Computed values

Calculations on ZnCdHg in P3m1 with r2SCAN+rVV10 yield a net magnetization of 0.0 μB per atom. Calculations on SnRuNiMn in F4̄3m with r²SCAN yield a saturation magnetisation μ_0M_s of 1.01 T and a P(EF) of 89 %. Measurements on SnRuNiMn (alloy, L2_1-type with Ni/Ru disorder on 4c/4d, Fm-3m) find a saturation moment per atom of 0.4425 μB (3 K, SQUID magnetisation). With r2SCAN + SOC, we obtain for hole carriers in tetragonal Ru₂Si₃ in P4̄c2 (remark: The undoped crystal's own electrons and holes change the coefficient by 10 μV/K or more up to 10¹⁸ per cm³ at 600 K and up to 10¹⁹ at 900 K, and the second set's often at heavier doping and lower temperature too. Those values hang on the gap, and on giving electrons and holes the same relaxation time. HSE06 gives these bands a gap of 0.87 eV) a highest power factor normalised by the relaxation time at 300 K with a Seebeck coefficient of magnitude no less than 100 microvolts per K of 3.3 ×10¹⁰ W/(m K² s) and a highest power factor normalised by the relaxation time at 600 K with a Seebeck coefficient of magnitude no less than 100 microvolts per K of 16 ×10¹⁰ W/(m K² s). Calculations on the (1 1 0) facet of OsWSc in Imma with r²SCAN yield a WF of 4.0 eV. Calculations on ErO(OH) in P21/m with r²SCAN yield a conduction-band effective mass along b of 0.39 m₀, an electron effective mass at 2° from the normal to the bc plane of 0.48 m₀ and an electron effective mass at 2° from the c axis of 0.53 m₀. With HSE, we obtain for a substitutional F impurity at the O site (F_O) in C₁₅H₁₃ClN₂O₂S in P1̄ (site 2i at 0.43 0.43 0.11) an E(1+/0) - E_VBM of 0.99 eV and a donor ionization energy (1+/0) of 2.07 eV. Calculations on CaPt3Cu2 in P6/mmm with HSE (remark: without LO-TO splitting) yield a top zone-centre optical mode of 262 1/cm. With r²SCAN, we obtain for fluorite-type Al₂Cu in Fm3̄m a bulk modulus of 108 GPa. Experiment gives Al2Cu (I4/mcm) a bulk modulus of 117 GPa (powder, equation of state fit). With r²SCAN, we obtain for PtIr₂Ni in I4̄m2 an average spin moment per Ni atom including induced moments of 1.06 μ_B. Calculations on Co₄P₄Se₃S in R3 with PBEsol+U yield a mean atomic volume of 14 Å3/atom. With r²SCAN, we obtain for PdRh₅Hf₆ in Immm a plasma energy ħω_p of 4.61 eV, a √⟨v_F²⟩ of 4.72 ×10⁵ m/s, an electrical resistivity times electron MFP of 11.5 ×10⁻¹⁶ Ω m², a minimum unscreened plasma frequency of 3.71 eV, a maximum Drude plasma frequency of 5.87 eV and a ρ × λ (best axis) of 7.24 ×10⁻¹⁶ Ω m². Calculations on MnSiS₄ in C2/m with r2SCAN+rVV10 yield a bulk modulus of 42 GPa. With r²SCAN, we obtain for Ba2ScZrO6 in Fm-3m (remark: metallic, and in good metals electrons carry most of the heat) a Pugh ratio (K/G) of 1.80, a longitudinal wave speed cL of 6.59 km s⁻¹, a shear wave velocity of 3.72 km s⁻¹, a vm of 4.14 km s⁻¹, a T_Debye of 502 K and a minimum lattice thermal conductivity of 1.3 W/(m·K). With MS1, we obtain for A15 AuTa₃ in Pm3̄n an electronic density of states near the Fermi level (within about 0.4 eV) of 1.103 states/eV per atom. With r2SCANh, we obtain for a neutral Si vacancy (V_Si) in Cr₂Si₂O₇ in C2/m (33-atom cell) (remark: not the ground state; doubtful) a computed widest DOS gap near the Fermi level EF of 0.930 eV, a computed HOMO-LUMO gap of 0.414 eV and a highest spin magnetic moment among all atomic sites of 2.563 μ_B. Calculations on Pt₂FeCo in I4̄m2 with r²SCAN (remark: not the ground state) yield a lowest optical-branch frequency at the BZ center (negative for an imaginary mode) of 128.4 1/cm.